Simulation summary

## FeTiCl₅ in C2/m, no. 12
r²SCAN+U+rVV10 results
mean atomic volume: 23.1 Å³/atom

## PdPtBi₂ in P3̄m1, no. 164
PBEsol results
resistivity anisotropy ρ_max/ρ_min: 1.58
smallest principal value of the phonon-limited resistivity tensor at 300 K: 10.49 uOhm cm
resistivity of a square wire of width 8 nm at 300 K: 21.4 uOhm cm
Drude relaxation time at 300 K: 8.6 fs
plasma frequency (PBEsol): 6.90 eV
resistivity due to phonon scattering at 77 K, calculated with Ziman's formula: 2.62 uOhm cm

## CaAu2 in P6/mmm
r2SCAN results
width of the photon-energy interval showing hyperbolic behaviour: 0.48 eV
C* (CIE L*C*h): 14
L*: 79
a*: -10
CIE 1976 colour parameter b*: 10
minimum plasma energy over polarizations: 4.82 eV

## MoSb in P-6m2
PET-OMAD-S (machine-learned potential) results
mean atomic volume: 19.1 Å³/atom

## LaZrGe₃ in P6₃/mmc, no. 194
r2SCAN results
formation energy per atom: -0.81 eV atom⁻¹

## MgNi₂C in P4/mmm, no. 123
r2SCAN results
largest atomic magnetic moment: 0.29 μB
μ_0M: 0.15 T
absolute spin polarisation at the Fermi level: 20 %
magnetic energy difference ΔE = E_other − E_FM (lowest-energy other order): 5 meV per magnetic atom

## KPb₂SbTe₄ in C2/m, no. 12
r²SCANh results
formation energy per atom: -0.56 eV atom⁻¹

## ordered W₀.₅Mo₀.₅S₂ in P6̄m2, no. 187
GW (G0W0 from PBE) results
computed energy gap: 1.27 eV
measured: W0.5Mo0.5S2 (alloy, P63/mmc): band gap = 1.4 eV (photoluminescence at ambient conditions)